{"compound": "UPuN₂", "space_group": "R3̄m, No. 166", "method": "r²SCAN", "number of electrons in occupied 5f states per Pu atom": 5.2, "plutonium 5f band centre (filled states only, Fermi level at zero) [eV]": -1.08, "number of electrons in occupied 2p states per N atom": 3.7, "nitrogen 2p band centre (filled states only, Fermi level at zero) [eV]": -3.58}
{"compound": "SrZnIn₃", "space_group": "I4mm, No. 107", "method": "r²SCAN", "number of electrons in occupied 3d states per Zn atom": 10, "zinc 3d band centre (filled states only, Fermi level at zero) [eV]": -7.65, "number of electrons in occupied 5s states per In atom": 1.3, "indium 5s band centre (filled states only, Fermi level at zero) [eV]": -5.59, "number of electrons in occupied 5p states per In atom": 2.5, "indium 5p band centre (filled states only, Fermi level at zero) [eV]": -2.85}
{"compound": "C2/m As2Te3(001) on Immm Sr2PdO3(001)", "method": "r²SCAN+rVV10", "ideal work of separation [J m⁻²]": 0.46, "shortest distance across the interface [angstrom]": 1.95, "dipole-induced potential shift at the interface [eV]": 1.92}
{"compound": "Ca₂Ir₂Zn₃Al", "space_group": "Cm, No. 8", "method": "r²SCAN", "DOS at the Fermi level (SOC included) [per eV per atom]": 0.46, "atomisation energy per atom including spin-orbit effects [eV/atom]": 3.59}
{"compound": "delafossite LaCuO2", "space_group": "R-3m", "system": "holes", "method": "r²SCAN + SOC", "highest power factor normalised by the relaxation time at room temperature [×10¹⁰ W/(m K² s)]": 41, "highest power factor normalised by the relaxation time at 600 K [×10¹⁰ W/(m K² s)]": 53, "highest power factor normalised by the relaxation time at 900 K [×10¹⁰ W/(m K² s)]": 54}
{"compound": "Sn₂PtS₃Se₃", "space_group": "P3m1, No. 156", "system": "uniaxial strain ε = +1.2% along [0001]", "method": "PET-OMat-S+D3(BJ) (machine-learned potential)", "mean atomic volume [A^3/atom]": 22.2}
{"compound": "C₄H₇O₄N₇", "space_group": "P1̄, No. 2", "method": "derived from diffusion Monte Carlo on cohesion (with LDA's fixed nodes) and from the RPA on formation and cohesion (on r²SCAN's orbitals)", "cohesive energy missed by the RPA [eV/atom]": 0.20}
{"compound": "barium phosphide (332)", "space_group": "Ia3̄, No. 206", "system": "top layer 2 Ba (out of Ba₅P₂), then Ba, half a plane of P, Ba, 2 P and Ba, from the bulk band edges", "method": "HSE", "surface electron affinity χ [eV]": 1.34}
{"compound": "Ag₂CdSnTe₄", "space_group": "I4̄2m, No. 121", "system": "hole carriers", "method": "r²SCAN + SOC", "remark": "The undoped crystal's own electrons and holes change the coefficient by 10 μV/K or more up to 10¹⁹ per cm³ at 300 K, up to 10¹⁹ at 600 K and up to 10²⁰ at 900 K, and the second set's often at heavier doping and lower temperature too. Those values, of which some even have their sign reversed, hang on the gap, and on giving electrons and holes the same relaxation time. r2SCAN usually makes a gap too narrow. HSE06 gives these bands a gap of 0.38 eV", "highest power factor normalised by the relaxation time at room temperature [×10¹⁰ W/(m K² s)]": 4.6, "highest power factor normalised by the relaxation time at 600 K [×10¹⁰ W/(m K² s)]": 18, "highest power factor normalised by the relaxation time at 900 K [×10¹⁰ W/(m K² s)]": 36}
{"compound": "Ge₂SiAs₃", "space_group": "C2/m, No. 12", "system": "Sn_As center, Wyckoff 4i, at 0.34 0 0.95 in direct coordinates", "method": "HSE", "acceptor ionization energy (0/1-) [eV]": 0.04, "acceptor level (0/1-) below E_c [eV]": 1.06}
{"compound": "SrIn₂As₂O₇", "space_group": "R32, No. 155", "method": "HSE", "calculated band gap [eV]": 4.29}
{"compound": "YSc₂Pt₃", "space_group": "P4/mmm, No. 123", "method": "r²SCAN", "shear modulus μ [GPa]": 43.5, "Young's modulus (Y) [GPa]": 118, "negative ratio of transverse to axial strain": 0.36, "crystal density [g/cm³]": 11.2, "bulk modulus [GPa]": 139, "universal anisotropy": 0.05}
{"compound": "Hf₂TiInN", "space_group": "P4/mmm, No. 123", "method": "r²SCAN", "ε_2 at 0.5 eV excluding the intraband (Drude) term": 57, "ε_2 at 0.75 eV excluding the intraband (Drude) term": 44, "ε_2 at 1 eV excluding the intraband (Drude) term": 32, "ε_2 at 1.25 eV excluding the intraband (Drude) term": 22, "ε_2 at 1.5 eV excluding the intraband (Drude) term": 19, "ε_2 at 2 eV excluding the intraband (Drude) term": 16}
{"compound": "CsMgPdCl₆", "space_group": "C2, No. 5", "method": "r²SCAN+rVV10", "effective valence band density of states (300 K) [per cm³]": 3.7e+20, "VB1–VB2 splitting in the spin channel of the VBM [eV]": 1.01, "depth of the opposite-spin valence-band top below the VBM [eV]": 0.98}
{"compound": "Sc₃SnO", "space_group": "P4/mbm, No. 127", "method": "r²SCAN+rVV10", "enthalpy of formation [eV/atom]": -1.68}
{"compound": "InAl₂As₂Sb", "space_group": "Pm, No. 6", "method": "rSCAN", "calculated band gap [eV]": 0.58}
{"compound": "MgHf₂C", "space_group": "R3̄m, No. 166", "method": "r²SCAN", "ε_2 at 0.5 eV excluding the intraband (Drude) term": 19, "ε_2 at 0.75 eV excluding the intraband (Drude) term": 24, "ε_2 at 1 eV excluding the intraband (Drude) term": 47, "ε_2 at 1.25 eV excluding the intraband (Drude) term": 24, "ε_2 at 1.5 eV excluding the intraband (Drude) term": 19, "ε_2 at 2 eV excluding the intraband (Drude) term": 20}
{"compound": "Rb₂K₅O₂Br₃", "space_group": "I4/mmm, No. 139", "method": "r²SCAN", "r2SCAN band gap before spin-orbit correction [eV]": 1.35}
{"compound": "GeSeS", "space_group": "P2₁/c, No. 14", "system": "Cr_Ge center, under the most favorable growth conditions for the defect", "method": "r²SCAN+rVV10 with HSE06 band edges", "defect formation energy at the valence band maximum (q = +2) [eV]": 1.77, "defect formation energy at the valence band maximum (q = +1) [eV]": 1.19, "defect formation energy at the valence band maximum (q = 0) [eV]": 1.50, "defect formation energy at the valence band maximum (q = -1) [eV]": 3.01, "defect formation energy at the valence band maximum (q = -2) [eV]": 5.84}
{"compound": "BaAuSe3", "space_group": "P21/m", "system": "electrons", "method": "r²SCAN + SOC", "remark": "The undoped crystal's own electrons and holes change the coefficient by 10 μV/K or more up to 10²¹ per cm³ at 300 K, up to 10²¹ at 600 K and up to 10²¹ at 900 K, and the second set's often at heavier doping and lower temperature too. Those values, of which some even have their sign reversed, hang on the overlap, and on giving electrons and holes the same relaxation time. r2SCAN can close a real gap. HSE06 gives these bands no gap", "highest power factor normalised by the relaxation time at room temperature [×10¹⁰ W/(m K² s)]": 0.0024}
{"compound": "hexagonal lithium iodate", "measured": "volume 13.44 Å³/atom (diffraction)", "method": "PET-OMAD-S+D3(BJ) (machine-learned potential)", "mean atomic volume [A^3/atom]": 12.0}
{"compound": "Fm-3m Ca(110) on F-43m YPtSb(110)", "method": "r²SCAN+rVV10 with HSE06 band edges", "remark": "this method failed a lab check: a barrier's change between two metals on one substrate", "Schottky barrier to the conduction band [eV]": 0.64, "Schottky barrier to the valence band [eV]": 0.00}
{"compound": "C₆H₄S₄", "space_group": "P2₁/c, No. 14", "method": "r²SCAN+rVV10", "m_e* (DOS) [m0]": 2.7, "electron effective density of states (Nc) at room temperature [per cm³]": 1.1e+20, "energy of the next conduction band above the lowest one [eV]": 0.03, "hole effective mass m_p* [m0]": 2.4, "hole DOS mass m_dh [m0]": 2.3, "effective valence band density of states (300 K) [per cm³]": 9e+19}
{"compound": "Nb₄SiSe₈", "space_group": "P6₃mc, No. 186", "method": "r²SCAN+rVV10", "crystal density [g/cm³]": 6.30, "decomposition energy ΔE_d (compound minus competing phases) [meV/atom]": 70, "E_coh [eV/atom]": 5.00, "DOS(E_F) [per eV per atom]": 0.43}
{"compound": "Ba₂IrAuN", "space_group": "P4/mmm, No. 123", "method": "r²SCAN+rVV10", "shear modulus μ [GPa]": 34.3, "Young's modulus (Y) [GPa]": 89.2, "negative ratio of transverse to axial strain": 0.30, "crystal density [g/cm³]": 9.14, "bulk modulus [GPa]": 66.6, "universal anisotropy": 3.3}
{"compound": "Ba₄Ca₂Si₆O₁₂(CN₂)₃N₂", "space_group": "P1̄, No. 2", "method": "PBE0", "magnetic moment [μB/atom]": 0.00}
{"compound": "nickel(II) telluride", "space_group": "R3m, No. 160", "system": "constrained to the PdTe lattice", "method": "GGA-PBEsol", "remark": "without LO-TO splitting", "highest Γ-point phonon frequency [cm^-1]": 176}
{"compound": "YCuS2", "space_group": "P3m1", "method": "HSE", "calculated minimum direct band gap [eV]": 3.04, "calculated electronic band gap E_g with SOC included [eV]": 2.33}
{"compound": "Pt₂Ni₂AgIrAl₆", "space_group": "I4mm, No. 107", "method": "GGA-PBEsol", "calculated band gap [eV]": 0.00}
{"compound": "LaCo₂Sn₂B", "space_group": "P4/mmm, No. 123", "method": "optB88-vdW", "magnetic moment [μB/atom]": 0.25}
{"compound": "Ti₆CuSb₂", "space_group": "P6̄2m, No. 189", "method": "r²SCAN", "mean Bader basin volume V_Bader of Ti [Å³]": 13.0, "mean Bader basin volume V_Bader of Cu [Å³]": 21.6, "mean Bader basin volume V_Bader of Sb [Å³]": 29.7}
{"compound": "KMgAlAs₂", "space_group": "P2/m, No. 10", "system": "temperature: 300", "method": "Boltzmann equation in r²SCAN", "average κ_L at room temperature (BTE, r2SCAN) [W/(m K)]": 4.70, "r2SCAN phonon thermal conductivity κ_ph in the direction of poorest heat conduction at room temperature [W/(m K)]": 2.02, "lattice thermal conductivity anisotropy κ_max/κ_min at room temperature (r2SCAN)": 3.4, "mean fractional phonon linewidth ⟨Γ/ω⟩ at room temperature from r²SCAN [%]": 1.1, "fraction of the phonon thermal conductivity carried by interband tunneling at room temperature (r2SCAN BTE) [%]": 2.51}